{"compound": "In4NAs2P", "space_group": "P3m1", "method": "PET-MAD-S 1.6 (machine-learned potential)", "formation energy [eV/atom]": -0.15}
{"compound": "C5H4ClNO3S", "space_group": "P2_1/c", "method": "r2SCAN+rVV10 shifted to the HSE06 gap", "refractive index at long wavelengths": 1.80, "electronic permittivity": 3.22, "refractive index at 589 nm": 1.83, "birefringence at long wavelengths": 0.366, "birefringence at 589 nm": 0.406, "Abbe number": 28}
{"compound": "K2AlGaS4", "space_group": "C2", "method": "r²SCAN", "volume [Å³/atom]": 27.0}
{"compound": "RaF2 (110) with a Ni3P (110) overlayer", "method": "r2SCAN+rVV10", "shortest distance across [Å]": 2.11, "interface dipole [eV]": 2.11}
{"compound": "SrAg2V4O12", "space_group": "P4/nbm", "system": "Ag 3d5/2 core-level photoemission", "method": "HSE06", "binding energy from the valence band top [eV]": 363.46}
{"compound": "Fe4RhPt", "space_group": "Cmmm", "method": "r²SCAN", "remark": "metallic, and in good metals electrons carry most of the heat", "bulk over shear modulus": 2.54, "longitudinal sound speed [km/s]": 5.26, "transverse sound speed [km/s]": 2.67, "mean sound speed [km/s]": 2.99, "Debye temperature [K]": 379, "minimum lattice thermal conductivity [W/(m K)]": 1.1}
{"compound": "RuAl2", "space_group": "Fddd", "system": "C on Al's site, in the growth that favours it most", "method": "r2SCAN with HSE06 band edges", "remark": "further charges may be stable", "formation energy with Fermi level in mid gap [eV]": 3.62}
{"compound": "Ca3Y/ZrO2 interface", "method": "r2SCAN with HSE06 band edges", "remark": "a learned potential made the glass; doubtful", "hole barrier [eV]": 4.34}
{"compound": "Ga2At3", "space_group": "I41/amd", "method": "GGA-PBEsol", "remark": "without LO-TO splitting", "highest zone-center phonon frequency [cm-1]": 122}
{"compound": "LiBeSb", "space_group": "R3m", "experiment": "LiBeSb (P63mc): volume 16.78 Å³/atom (diffraction)", "method": "r2SCAN+rVV10", "volume [Å³/atom]": 16.8}
{"compound": "Ti6CoNi2", "space_group": "Amm2", "method": "r²SCAN", "states at the Fermi level [per eV per atom]": 0.63}
{"compound": "PtSbP", "space_group": "P21/c", "method": "r²SCAN", "resistivity times mean free path along worst axis [×10⁻¹⁶ Ω m²]": 109}
{"compound": "CsNaThTe3", "space_group": "P21/m", "method": "r2SCAN+rVV10", "quadrupole coupling size (Na) [MHz]": 0.547, "highest NQR line (Na) [MHz]": 0.276, "field gradient Vzz (Th) [×10²¹ V/m²]": 11.3, "field gradient's asymmetry (Th)": 0.72, "quadrupole coupling size (Th) [MHz]": 850, "highest NQR line (Th) [MHz]": 236}
{"compound": "SmCo4B4", "space_group": "P4_2/n", "method": "r²SCAN", "remark": "One compound that might be among its lowest competing phases, Sm11Co40B40 (from the Materials Project, space group P-42_1c, with 182 atoms in its primitive cell), went uncalculated, so the energy above the hull may be too low", "energy above hull [meV/atom]": 0.0}
{"compound": "Ba3GeO5", "space_group": "P-43m", "method": "HSE06", "formation energy [eV/atom]": -2.57}
{"compound": "amorphous Mg50Si50 oxynitride with 12% N", "method": "a learned potential", "density [g/cm³]": 2.718, "number density [atoms/nm³]": 81.527, "mean coordination of the cations": 4.398}